Computed values

| formula | symmetry | system | method | remark | result | measured |
|---|---|---|---|---|---|---|
| CaZnGe | P63/mmc | - | r²SCAN with spin–orbit coupling | The undoped crystal's own electrons and holes change the coefficient by 10 μV/K or more up to 10²⁰ per cm³ at 300 K, up to 10²⁰ at 600 K and up to 10²⁰ at 900 K, and the second set's often at heavier doping and lower temperature too. Those values, of which some even have their sign reversed, hang on the overlap, and on giving electrons and holes the same relaxation time. r2SCAN can close a real gap. HSE06 gives these bands no gap | undoped carriers of each sign (300 K) 1.6e+20 per cm³; undoped carriers of each sign (600 K) 2.1e+20 per cm³; undoped carriers of each sign (900 K) 2.7e+20 per cm³ | - |
| ErMgInS4 | Imma | - | r²SCAN shifted to the HSE06 gap | 4f levels left out | calculated onset above band gap 0.11 eV; onset of direct absorption at 10 per μm 3.73 eV; direct absorption at 589 nm 1.7 per μm; efficiency of an ideal solar cell 0.5 μm thick by direct absorption 22.0 % | - |
| SrZnAsF | P4/nmm | Zn on Sr's site | r²SCAN with HSE06 band edges | - | zero phonon line (hole capture at charge -1) 0.90 eV; relaxation energy (hole capture at charge -1) 0.37 eV; mean phonon energy (hole capture at charge -1) 18 meV; lower bound on the Huang Rhys factor (hole capture at charge -1) 20.8; classical barrier to nonradiative capture (hole capture at charge -1) 0.19 eV; emission peak if radiative (hole capture at charge -1) 0.53 eV | - |
| HTeO3 | Pna21 | substitutional N impurity at the O site, site 4a at 0.23 0.0 0.68, in equilibrium with the phases into which the crystal would decompose | r²SCAN+rVV10 with HSE06 band edges | - | formation energy with Fermi level in mid gap 3.32 eV | - |
| P-3m1 Co2AlSi2(01-11) on Cm ScAl3N4(010) [wurtzite (11-20)] | - | - | r²SCAN+rVV10 | this method failed a lab check: work of separation | work of separation 2.11 J/m² | - |
| Mo2C | P-3m1 | - | r²SCAN | - | mean Bader charge (Mo) 0.75 e; mean Bader charge (C) -1.50 e | - |
| C8H8Br2N2OSTe | P-1 | - | r²SCAN+rVV10 | - | mean Bader charge (Br) -0.07 e | - |
| Ba2Pt2Ga3Sn | Cm | - | r²SCAN | - | elastic constant (C11) 75.6 GPa; elastic constant (C12) 37.8 GPa; elastic constant (C13) 40.7 GPa; elastic constant (C22) 121 GPa; elastic constant (C23) 59.2 GPa; elastic constant (C33) 92.0 GPa | - |
| α-BaZn2As2 | Pnma | Al on Zn's site, site 4c at 0.05 0.25 0.62 | r²SCAN with HSE06 band edges | further charges may be stable | transition level above valence band (+1/0) 0.77 eV; transition level below conduction band (+1/0) 0.01 eV | - |
| LaScCu2O4 | P-3m1 | - | r²SCAN | - | energy of formation -2.44 eV per atom | - |
| AgZnIn4 | P4/mmm | - | r²SCAN | - | electrons per atom (filled shells, In 5p) 2.1; band centre from the Fermi level (filled shells, In 5p) -3.28 eV | - |
| Mg3Cr2Si3O12 garnet | - | - | r²SCAN+U | - | mean on site force constant (Mg) 86 N/m; mean on site force constant (Cr) 439 N/m; mean on site force constant (Si) 713 N/m; mean on site force constant (O) 304 N/m | - |
| PbCoOsO6 | P312 | - | r²SCAN+U | - | electron mass (in the ab plane) 1.8 m_e; electron mass (along c) 0.39 m_e | - |
| LiAgNpBr6 | P-31c | - | r²SCAN+rVV10 | - | electron mass (in the ab plane) 22 m_e; electron mass (along c) 14 m_e | - |
| K9Y3Si12O32F2 | P-1 | - | r²SCAN | - | nearest neighbours (Si–O) 1.58 Å; nearest neighbours (Y–O) 2.22 Å; nearest neighbours (K–F) 2.57 Å; nearest neighbours (K–O) 2.76 Å | - |
| BaLu6Ge7O24 | P21/m | - | r²SCAN | - | volume 13.8 Å³ per atom | volume 13.76 Å³/atom (298 K, diffraction) |